When BiInSb2Se6 in Cm, No. 8 is calculated with optB86b-vdW, the electron effective mass m* is 0.23 m_0. We ran rev-vdW-DF2 on Mo substituting for Zr in Hf2ZrS2Se4 in P3m1 (1 in 4) (remark: doubtful) and found that its substitution energy E_sub is 3.59 eV. We ran PBEsol on Ta2W4Mo in Cm, No. 8 and found that its lowest q = 0 optical phonon frequency ν_opt (minus sign if imaginary) is 94.79 cm-1. When Ba4PtAu in C2/m is calculated with HSE06, the electronic density of states near the Fermi level (within about 0.2 eV) is 0.639 states/eV per atom. When the half-Heusler ZrRhBi(1 1 0) surface (ZrRhBi termination above ZrRhBi) is calculated with r2SCAN, the energy of occupied surface states above the valence band maximum is 0.14 eV, the lowest empty surface level below the bottom of the conduction band is 0.71 eV and the directionally averaged tensile surface stress is 1.6 N/m. When the Nd2AuP2O(2 0 -1) surface in C2/m, No. 12 (O termination above Nd and, on the other side, P termination above Au) is calculated with r2SCAN, the γ_avg is 1.07 J m-2 and the average of the principal surface stresses (mean of both faces, tension positive) is 0.7 N/m. We ran PET-MAD-S 1.6 (machine-learned potential) on ordered CdS0.2Se0.4Te0.4 in R3m, No. 160 (remark: without LO-TO splitting) and found that its highest optical phonon frequency at Γ is 208 cm-1. When Pm-3m Sr3SnO(110) with a P-62m Pt2Ge(10-10) overlayer is calculated with r²SCAN+rVV10, the work of separation is 2.09 J m-2, the closest atomic contact across the interface is 2.68 Å and the CPD is 3.14 eV. We ran r2SCAN on Mo6Pt7 in R-3m, No. 166 (on the lattice of Ta6Pt7) and found that its electronic density of states near the Fermi level (within about 0.4 eV) is 0.882 states/eV per atom. When hafnium oxide (HfO2) in P21/m, No. 11 (no spin) is calculated with r2SCAN, the average volume per atom is 11.6 Å³/atom. Measurements on HfO2 (P21/c) find a volume of 11.53 Å³/atom (diffraction). We ran r²SCAN+rVV10 on Sb-121 Mossbauer data on Ca2ZnSb in Amm2, No. 38 and found that its isomeric shift of Sb referred to InSb is 1.38 mm/s, its Mössbauer quadrupole coupling of antimony is 4.33 mm/s, its EFG tensor eigenvalue V_zz for Sb is -9.88 ×10²¹ V/m² and its Sb-site field-gradient asymmetry parameter is 0.13. When AuSn5As4 in I4/mmm, No. 139 is calculated with r2SCAN, the ħω_p (intraband, unscreened) is 7.05 eV, the lowest bare plasma energy over all polarisations is 5.18 eV, the ħω of the lowest plasmon is 15.61 eV, the plasmonic quality factor −ε_1/ε_2 at 633 nm is 0.54, the solar energy absorption of an opaque layer is 23 % and the daylight transmission at 10 nm thickness is 11 %. We ran r2SCAN on SrLaPd2 in Amm2, No. 38 and found that its ħω_p (intraband, unscreened) is 3.95 eV, its lowest bare plasma energy over all polarisations is 3.40 eV, its ħω of the lowest plasmon is 9.93 eV, its solar energy absorption of an opaque layer is 50 %, its daylight transmission at 10 nm thickness is 37 % and its hyperbolic spectral bandwidth Δ(ħω) is 0.00 eV. When BaMnSn2Br8 in P-1, No. 2 is calculated with r²SCAN+U+rVV10, the EFG tensor eigenvalue V_zz for Ba is -9.34 ×10²¹ V/m², the Ba-site field-gradient asymmetry parameter is 0.10, the abs(C_Q) for Ba is 53.3 MHz, the highest NQR transition frequency for Ba is 26.7 MHz, the EFG tensor eigenvalue V_zz for Mn is -1.84 ×10²¹ V/m² and the Mn-site field-gradient asymmetry parameter is 0.91. When K2LiIrF6 in Fm-3m is calculated with r2SCAN, the energy separation between the two highest valence bands is 0.00 eV. When holes in hafnium triselenide (HfSe3) in P21/m, No. 11 is calculated with r²SCAN + spin-orbit coupling (remark: The undoped crystal's own electrons and holes change the coefficient by 10 μV/K or more up to 10¹⁹ per cm³ at 600 K and up to 10²⁰ at 900 K, and the second set's often at heavier doping and lower temperature too. Those values, of which some even have their sign reversed, hang on the gap, and on giving electrons and holes the same relaxation time. r2SCAN usually makes a gap too narrow. HSE06 gives these bands a gap of 0.79 eV), the S at carrier concentration 1e+18 cm⁻³ and T = 900 K is -200 μV K⁻¹, the S at carrier concentration 1e+19 cm⁻³ and T = 900 K is -113 μV K⁻¹, the S at carrier concentration 1e+20 cm⁻³ and T = 900 K is 218 μV K⁻¹ and the S at carrier concentration 1e+21 cm⁻³ and T = 900 K is 111 μV K⁻¹. When Mn3FeP2 in Pmc21, No. 26 is calculated with r2SCAN, the Mn 3d projected DOS at the Fermi level (states/eV per Mn atom) is 0.48, the Fe 3d projected DOS at the Fermi level (states/eV per Fe atom) is 0.46 and the P 3p projected DOS at the Fermi level (states/eV per P atom) is 0.14. When AuTiF6 in C2/m is calculated with r²SCAN+U+rVV10, the Au-site μ_spin magnitude (incl. SOC) is 0.57 Bohr magnetons. When Sr2Pd3InSb4 in P-4m2 is calculated with r²SCAN+rVV10, the unscreened plasma frequency is 3.31 eV, the Fermi velocity v_F (rms) is 5.18 ×10⁵ m/s, the figure of merit ρ_0λ is 25.1 ×10⁻¹⁶ Ω m², the lowest Drude plasma frequency is 2.11 eV, the highest plasma frequency ω_p in any direction is 3.77 eV and the product of resistivity and electron mean free path along the most favourable axis is 19.9 ×10⁻¹⁶ Ω m². When glassy IGTO (Ga:Sn:In = 39:32:29) is calculated with r²SCAN+rVV10 (remark: a learned potential made the glass), the Cahill–Pohl κ_min at 300 K is 0.98 W m-1 K-1, the Cahill–Pohl κ_min(T → ∞) is 1.1 W m-1 K-1, the longitudinal sound velocity is 5.29 km s⁻¹ and the shear sound velocity is 2.71 km s⁻¹. When Zn2Ga4Se5S3 in Cm is calculated with r2SCAN, the modulus of elasticity in shear is 29 GPa and the E-modulus is 73 GPa. We ran r²SCAN with HSE06 band edges on a N(S) center in LaInS3 in Pnma, No. 62 (site 4c at 0.48 0.25 0.12) and found that its transition level ε(1+/1-) measured from the VBM is 0.82 eV and its transition level ε(1+/1-) measured down from the CBM is 0.97 eV. When Sr2Mg3AgSn4 in P-4m2 is calculated with r2SCAN, the bulk resistivity times mean free path along the axis where the product is largest is 128 ×10⁻¹⁶ Ω m². When the Mg3MoN4(1 1 0) surface in Pmn21, No. 31 (Mg termination above N and Mg) is calculated with r2SCAN, the specific surface energy is 1.28 J m-2.